DFT results

Within r2SCAN, Ca$_3$Ga$_4$Sc [P4/mmm, #123] is found to have an unscreened Drude plasma energy of 4.93 eV, a smallest principal value of unscreened ħω_p of 3.89 eV, a first (lowest) plasmon energy of 12.70 eV, a plasmonic quality factor −ε$_1$/ε$_2$ at 633 nm of 0.27, a fraction of incident sunlight absorbed by an opaque specimen of 36 % and a visible transmittance T$_{vis}$ at a film thickness of 10 nm of 27 %.

Cr on Zn's site in BaZn2(AsO4)2 [P21/c] (site 4e at 0.08 0.69 0.06) was studied in r2SCAN with HSE06 band edges (remark: further charges may be stable), where its triple donor level (3+/2+) below E$_c$ equals 5.12 eV, its double donor level (2+/1+) above E$_v$ equals 2.01 eV, its double donor level (2+/1+) below E$_c$ equals 3.19 eV, its donor level (1+/0) above E$_v$ equals 3.54 eV and its donor level (1+/0) below E$_c$ equals 1.66 eV.

Within MACE-MPA-0 (machine-learned potential), O$_8$PbSrZr$_3$ [Cm, #8] is found to have an incompressibility of 94 GPa.

ordered Mg$_{0.75}$Zn$_{0.25}$O [Pm$\bar{3}$m, #221] was studied in r2SCAN+rVV10, where its volume equals 9.3 Å³/atom.

Within r2SCAN+rVV10 with HSE06 band edges, a GdScO$_3$(001) [Pnma]/Ge(110) [Fd$\bar{3}$m] stack (remark: 4f levels left out) is found to have a valence band step from Ge to GdScO$_3$ of -3.36 eV and a conduction band step from Ge to GdScO$_3$ of 2.25 eV.

La$_2$Hf$_2$O$_7$(110) [Fd$\bar{3}$m]/Ga$_2$Se$_3$(010) [Cc] was studied in r2SCAN+rVV10, where its work of separation W$_{sep}$ equals 0.756 J/m^2, its minimum interfacial distance equals 1.84 angstrom and its interface dipole equals -1.20 eV.

Within r2SCAN+rVV10 and r2SCAN, BaAgTeF [P4/nmm] is found to have a vibrational frequency with the highest IR intensity of 202 1/cm, an integrated IR intensity (strongest peak) of 337 km/mol, a combined IR intensity of all vibrational modes of 906 km/mol and a frequency of the highest polar LO mode of 319 1/cm.

HgPt$_4$ [R$\bar{3}$m, #166] was studied in r2SCAN, where its lowest optical-branch frequency at the BZ center (negative for an imaginary mode) equals 35.34 1/cm.

Within r2SCAN, AsCeFO$_4$ [Pnma, #62] is found to have an average net Bader charge per Ce atom of 2.59 e, an average net Bader charge per As atom of 2.88 e, an average net Bader charge per O atom of -1.19 e and an average net Bader charge per F atom of -0.72 e.

Cu$_2$Se$_4$W [P$\bar{4}$2m, #111] was studied in r2SCAN (remark: signs depend on the cell's orientation), where its second-order nonlinear coefficient d$_{14}$ equals 14.6 pm/V.

Within r2SCAN+D3(BJ), Na2CsNbO4 [I-42m] (-2% biaxial strain in the (001) plane) is found to have a lowest optical-branch frequency at the BZ center (negative for an imaginary mode) of 90.95 1/cm, an orientationally averaged electronic relative permittivity ε$_r$,∞ of 2.889, a long-wavelength refractive index n$_∞$ averaged over polarisation directions of 1.700 and a birefringence (n$_e$ − n$_o$) of 0.013.

La$_6$O$_2$Sn$_3$ [I4/mmm, #139] was studied in r2SCAN, where its TCR at room temperature equals 0.36 % per K, its 77 K resistivity equals 16 μΩ cm, its 300 K resistivity of a 8 nm line along the most conductive of the three axes equals 82 μΩ cm, its electronic mean free path λ at room temperature weighted by contribution to the current equals 4.8 nm, its τ$_{Drude}$ (300 K) equals 12 fs and its κ$_e$ (Wiedemann–Franz, 300 K) equals 8.6 W/(m·K).

A neutral V$_{Si}$ center in ordered NiGe$_{0.5}$Si$_{0.5}$ [Pmn2$_1$, #31] (silicon-rich environment) was studied in r2SCAN, where its formation energy of the unrelaxed defect equals 2.13 eV and its change in net magnetisation equals 0.0 μ_B.

Within r2SCAN+rVV10, Ba$_2$PdSe$_5$Zr [Cmc2$_1$, #36] is found to have a density of states at the Fermi level of 0.36 per eV per atom.

LN-type O$_3$SnZn was studied in r2SCAN, where its ρ equals 6.857 g cm⁻³, its mean nearest-neighbour distance equals 2.002 angstrom, its a-axis length equals 5.270 angstrom and its ⟨d$_{NN}$⟩ (Zn site, 3-fold coordination) equals 1.992 angstrom. When O3SnZn (R3c) is measured, a = 5.262, c = 14.003 Å (powder).

Ba$_2$Rh$_2$Sn$_3$ [C2/m, #12] was studied in r2SCAN, where its real part of the dielectric constant at a wavelength of 633 nm equals 2.5 and its absorptive part ε$_2$ of the complex permittivity for 633 nm light equals 15.